Measured properties

As measured, AgAlS2 (chalcopyrite, I-42d, Z = 4, 298 K) is found to have a volume of the conventional unit cell of 334.8 Å³. As measured, Tl2TiF6 (P-3m1, Z = 1, powder X-ray diffraction) is found to have a volume of the conventional unit cell of 149.4 Å³. CrSi (cubic T^4_1, P213, Z = 4, powder, XRD) was studied experimentally, and its volume of the conventional unit cell equals 97.78 Å³. CrS (NiAs type, P63/mmc, Z = 2) was studied experimentally, and its volume of the conventional unit cell equals 59.61 Å³. KGeAuS3 (P21/c, 48 atoms per cell, diffraction) was studied experimentally, and its volume of the conventional unit cell equals 1208 Å³. As measured, HfC8Cl4O2 (P212121, 60 atoms per cell, diffraction) is found to have a volume of the conventional unit cell of 1455 Å³. As measured, CdAl2Se4 (spinel, Fd-3m, 56 atoms per cell, metastable high-pressure phase) is found to have a volume of the conventional unit cell of 1249 Å³. As measured, NaNO2 (Imm2, Z = 2, diffraction) is found to have a volume of the conventional unit cell of 111.3 Å³. As measured, CaVBiO5 (Pbca, Z = 8, diffraction) is found to have a volume of the conventional unit cell of 946.2 Å³. Ba2CaOsO6 (B-site ordered cubic double perovskite, Fm-3m, 40 atoms per cell, powder, 3.5 K, Rietveld refinement) was studied experimentally, and its volume of the conventional unit cell equals 581.4 Å³. Cr2N (P-31m, 9 atoms per cell) was studied experimentally, and its volume of the conventional unit cell equals 86.61 Å³. CePd5Al2 (tetragonal ZrNi2Al5-type, I4/mmm, 16 atoms per cell, 300 K, powder X-ray diffraction) was studied experimentally, and its volume of the conventional unit cell equals 259.4 Å³.